Computed values

r²SCAN run on Ac4Cu2Te3 (space group C2/m) finished: volume = 33 Å³/atom
MEAM (force field) run on Mn3CoFe2 (space group P2/m, #10), -0.5% biaxial strain in the (010) plane finished: volume = 12 Å³/atom
HSE run on zinc blende indium mononitride finished: volume = 15 Å³/atom [experiment: InN (P63mc): volume = 15.39 Å³/atom (diffraction)]
r²SCAN run on CuPd5Sc6 (space group Immm, #71) finished: volume = 18 Å³/atom
r2SCAN+rVV10 run on Na4DySc3Te8 (space group R-3m) finished: volume = 29 Å³/atom
SevenNet-l3i5 (machine-learned potential) run on GaSnBr5 (space group Immm, #71) finished: volume = 35 Å³/atom
AM05 run on NH4Cl (space group P-43m) finished: volume = 9 Å³/atom
r²SCAN run on CdSrSi (space group I-4m2, #119) finished: volume = 27 Å³/atom
r²SCAN run on Mo4Sc (space group I4/m, #87) finished: volume = 16 Å³/atom
r²SCAN run on Au5La3 (space group Fdd2, #43) finished: volume = 25 Å³/atom
r²SCAN run on GaAlNBi (space group P3m1, #156) finished: volume = 20 Å³/atom
r2SCAN+rVV10 run on ScMnTlSe3 (space group Cmcm, #63) finished: volume = 25 Å³/atom
r2SCAN+rVV10 run on ZnK3Cl5 (space group I4/mcm, #140) finished: volume = 27 Å³/atom
r²SCAN run on Zn3Cu2Pt3 (space group Immm, #71) finished: volume = 14 Å³/atom
MACE-MPA-0 (machine-learned potential) run on Mn3IrRhSe8 (space group Cm), at 1 GPa (remark: not the ground state) finished: volume = 22 Å³/atom
r2SCAN+rVV10 run on Ni3Ga2Sb4 (space group I-42m) finished: volume = 20 Å³/atom
MACE-MPA-0 (machine-learned potential) run on Zn2Pt2Ba (space group I4/mmm, #139) finished: volume = 22 Å³/atom
r²SCAN run on Zn4Au2Zr3 (space group C2/m, #12) finished: volume = 17 Å³/atom
GGA-PBEsol run on Al3InSb4 (space group Amm2, #38) finished: volume = 30 Å³/atom
r2SCAN+rVV10 run on TlRb3Te2 (space group Ibam, #72) finished: volume = 43 Å³/atom
r²SCAN run on InNb2Hf (space group P4/mmm, #123) finished: volume = 20 Å³/atom
r2SCAN+rVV10 run on BiMo2O7(O3) (space group P21/m) finished: volume = 14 Å³/atom [experiment: volume = 14.95 Å³/atom (diffraction)]
GGA-PBEsol run on CdSc2Se4 (space group Fd-3m, #227) finished: volume = 25 Å³/atom
vdW-DF3-opt1 run on CrB4 (chromium tetraboride) (space group Immm, #71), +0.8% biaxial strain in the (001) plane finished: volume = 7 Å³/atom [experiment: unstrained CrB4 (Immm): volume = 7.45 Å³/atom (diffraction)]
r²SCAN run on PdNiSc2 (space group P4/mmm, #123) finished: volume = 17 Å³/atom
HSE run on Cd2InTlF4Cl2 (space group I4mm, #107), at 1 GPa finished: volume = 21 Å³/atom
DFT-LDA run on Bi3Pu4Sb (space group Pm-3m, #221) finished: volume = 30 Å³/atom
GGA-PBEsol run on MnMoWV (space group P42/mmc, #131) finished: volume = 14 Å³/atom
GGA-PBEsol run on IrAlO4 (space group I41md) finished: volume = 10 Å³/atom
r²SCAN run on Lu2SiO5 (space group P21/c) finished: volume = 12 Å³/atom [experiment: volume = 12.04 Å³/atom (diffraction)]
MACE-MPA-0 (machine-learned potential) run on PbO2 (plumbic oxide) (space group Pnnm, #58) (remark: doubtful) finished: volume = 15 Å³/atom [experiment: PbO2 (P42/mnm): volume = 13.87 Å³/atom (diffraction)]
BLYP run on CaSc2O4 (calcium scandium oxide) (space group Fd-3m, #227) finished: volume = 14 Å³/atom [experiment: CaSc2O4 (Pnma): volume = 12.20 Å³/atom (diffraction)]